tetragonal SbBO4 [I4_1/amd, No. 141] was studied in r2SCAN meta-GGA, where its volume equals 9.0 A^3/atom.

Within rVV10, NaB15 [Imma] is found to have a volume of 7.9 A^3/atom. When it is measured, the volume is 7.92 Å³/atom (diffraction).

Within HSE06+D3, triclinic C6H16CoN10O8 [P-1, No. 2] (+3.6% biaxial strain in the (001) plane) is found to have a volume of 9.0 A^3/atom. Experiment gives unstrained C6H16CoN10O8 (P-1) a volume of 8.76 Å³/atom (193 K, diffraction).

Within vdW-DF-cx, chalcostibite copper antimony disulfide is found to have a volume of 20.3 A^3/atom. Experiment gives it a volume of 20.69 Å³/atom (diffraction).

Ni11AuSn4Te8 [P63/mmc] was studied in DFT-LDA, where its volume equals 18.4 A^3/atom.

Within rVV10, trigonal PtVSSe3 [P3m1, No. 156] is found to have a volume of 21.1 A^3/atom.

cubic InFe7N2 [Fm-3m, No. 225] (+0.75% biaxial strain in the (001) plane) was studied in HSE06 hybrid DFT (remark: doubtful), where its volume equals 11.9 A^3/atom.

Within r2SCAN meta-GGA, hexagonal GaNiY [P6_3/mmc, No. 194] is found to have a volume of 18.5 A^3/atom.

Within r2SCAN meta-GGA, orthorhombic AlInAg2Te4 [Pmn2_1, No. 31] is found to have a volume of 32.4 A^3/atom.

Within r2SCAN meta-GGA, a disordered solid solution of TixHf1−xCuSn (x = 0.25) [P6_3mc, No. 186] is found to have a volume of 18.0 A^3/atom.

SrYAuSTe2 [Cmcm] was studied in PET-OMAD-S+D3(BJ) (machine-learned potential), where its volume equals 25.0 A^3/atom.

trigonal RhCdAgCl6 [P-31c, No. 163] was studied in r2SCAN meta-GGA, where its volume equals 23.1 A^3/atom.